compound, space group, case, lab value, theory, remark, result
Mg5PdPt4, "P4/mmm, no. 123", -, -, r2SCAN, -, shear modulus G 62.7 GPa; tensile modulus 162 GPa; Poisson's ratio σ 0.29; ρ 10.8 g/cm3; inverse volume compressibility 130 GPa; universal anisotropic index 0.85
ordered Mg0.25Cd0.25Zn0.5, "I4/mmm, no. 139", in the unit cell of MgAuZn2, -, BEEF-vdW, without LO-TO splitting, highest-frequency Γ mode without LO–TO splitting 252 cm⁻¹
SrLa4Mg, "P4/mmm, no. 123", -, -, HSE06, -, DOS within ~0.4 eV of EF 1.086 states/eV per atom
CuC4N10H10Br2, "P-1, no. 2", -, -, r²SCAN+rVV10, -, ⟨μ_spin(Cu)⟩ including induced moments 1 μ_B
SrCaZnSbAs, "Cmc2_1, no. 36", "(130) slab, top layer Ca, then Zn, from the bulk band edges", -, r²SCAN+rVV10, -, surface EA 2.48 eV
Sr2InO3Br, "P4/nmm, no. 129", -, -, r²SCAN+rVV10, -, average volume per atom 18.1 Å3/atom
Y2WMnSi2C, Cm, -, -, r2SCAN, -, Mn–C nearest-neighbor distance 1.91 Å; W–C nearest-neighbor distance 1.97 Å; Mn–Si nearest-neighbor distance 2.45 Å; W–Si nearest-neighbor distance 2.50 Å; Y–C nearest-neighbor distance 2.59 Å
wolframite-type MgWO4, -, biaxially strained by +2% in the (001) plane, "MgWO4 (P2/c): optical gap 4.17 eV (at an unstated temperature, by ultraviolet–visible spectroscopy, on a sample made by solid-state reaction)", r²SCANh, -, calculated smallest direct gap 4.772 eV
KTlCaCl6, "P-31c, no. 163", -, -, r²SCAN+rVV10, -, average Bader volume per K atom 21.7 Å3; average Bader volume per Tl atom 17.6 Å3; average Bader volume per Ca atom 13.2 Å3; average Bader volume per Cl atom 35.3 Å3
Ba3(AsO4)2, "R-3m, no. 166", "V(As) defect, under the most favorable growth conditions for the defect", -, r²SCAN with HSE06 band edges, -, defect formation energy of the -3 charge state for EF at the valence band edge 14.54 eV; defect formation energy of the -4 charge state for EF at the valence band edge 19.19 eV; defect formation energy of the -5 charge state for EF at the valence band edge 23.43 eV
Li7NbO6, "R3, no. 146", (0001) slab, -, r2SCAN, -, E_surf 0.63 J/m^2
Sr2CaRuO6, "I4/m, no. 87", -, -, r²SCAN+D3(BJ)-ATM, -, DOS within ~0.2 eV of EF 0.309 states/eV per atom; spin polarisation in the vicinity of the Fermi level 99.99 %; largest local spin magnetic moment μ_spin 1.205 μ_B
Sc2TiNi3, "Immm, no. 71", -, -, r2SCAN, -, L* (CIELAB colour) 75; CIE a* 4; b* coordinate in CIELAB colour space 1; chroma in the CIE L*a*b* colour space 4
La4PdAl, "P2_1/m, no. 11", -, -, r2SCAN, -, unscreened free-carrier plasma energy ħω_p 2.51 eV; minimum Drude plasma frequency over polarization directions 2.32 eV; energy of the lowest plasmon mode 11.18 eV; quasi-static Q_LSPR (−ε1/ε2) at 633 nm 0.42; solar energy absorption of an opaque layer 36 %; T_lum (film thickness 10 nm) 23 %
Hf6C3N2O, "P-1, no. 2", "neutral V(C) defect (site 2 of 2), 36-atom host supercell", -, r2SCAN, -, DOS within ~0.4 eV of EF 0.271 states/eV per atom
IrPd5Al6, "Immm, no. 71", -, -, r2SCAN, -, imaginary part of the dielectric constant due to interband transitions at 0.5 eV 123; imaginary part of the dielectric constant due to interband transitions at 0.75 eV 46; imaginary part of the dielectric constant due to interband transitions at 1 eV 21; imaginary part of the dielectric constant due to interband transitions at 1.25 eV 9.7; imaginary part of the dielectric constant due to interband transitions at 1.5 eV 5.1; imaginary part of the dielectric constant due to interband transitions at 2 eV 3.5
film of Pd7Se4(100) on Ba3SiO5(001), -, -, -, r²SCAN+rVV10, -, shortest interatomic distance across the interface 2.00 Å
Ba2CeSbO6, "C2/m, no. 12", -, -, r²SCAN+U shifted to the HSE06 gap, -, n∞ 1.92; high-frequency relative permittivity 3.69; refractive index at 589 nm 1.95; birefringence in the long-wavelength limit 0.012; birefringence Δn at 589 nm 0.013; Abbe's number 45
Sr2CuAg, "Amm2, no. 38", -, -, r2SCAN, -, unscreened free-carrier plasma energy ħω_p 4.38 eV; minimum Drude plasma frequency over polarization directions 3.58 eV; energy of the lowest plasmon mode 5.01 eV; quasi-static Q_LSPR (−ε1/ε2) at 633 nm 0.84; solar energy absorption of an opaque layer 36 %; T_lum (film thickness 10 nm) 45 %
Sr3Fe2MoO9, "C2/m, no. 12", -, -, r²SCAN+U, -, me*[001] 0.63 m0; conduction-band effective mass along the bc-plane normal 24 m0
Ga0.5Rh1.5O3, "R-3c, no. 167", statistically disordered mixed crystal, -, HSE06, -, calculated band-gap energy 2.92 eV
SbTeSe, "C2/m, no. 12", -, -, r²SCAN+rVV10, -, shear modulus G 13 GPa; tensile modulus 34 GPa
delta-MoN, "P6_3mc, no. 186", -, -, PBEsol+DMFT at 600 K, -, "percentage of magnetic-ion-derived states at the poorer edge of the DMFT gap Eg, reported as 0 if Eg is zero or set by a wide band 0.00 %"
Ba2ZrTe4, "P2_1/m, no. 11", -, -, r²SCAN+rVV10 shifted to the HSE06 gap, -, "calculated onset energy in excess of the band gap Eg 0.16 eV; E_onset (direct absorption, α = 10/μm) 2.57 eV; α_dir(589 nm) 0.84 per μm; ideal solar cell efficiency for a 0.5 μm thick absorber with direct absorption only 18.1 %"